tetragonal BaO2; DFT-PBEsol; εs 16.1 [experiment: static permittivity = 10.7 (C11, at 2 MHz)]
Li2GeF6 (P42/mnm); DFT-r2SCAN; εs 6.1
K2MgGeS4 (I-42m); DFT-PBEsol; εs 8.0
orthorhombic ordered KNa0.25Li0.75S0.5Se0.5 (No. 42); DFT-PBEsol; εs 9.0
orthorhombic CuLi2O2 (No. 71); r2SCAN and HSE06; εs 7.0
rhombohedral TiSrF6 (No. 166); DFT-PBEsol; εs 20.9
tetragonal VLi3O4 (No. 121); DFT-r2SCAN; εs 6.5 [experiment: VLi3O4 (Pmn21): static permittivity = 6.65 (powder, microwave dielectric measurement)]
Na3In2GaO6 (P-31m), -2% uniaxial strain along [0001]; DFT-r2SCAN; εs 10.5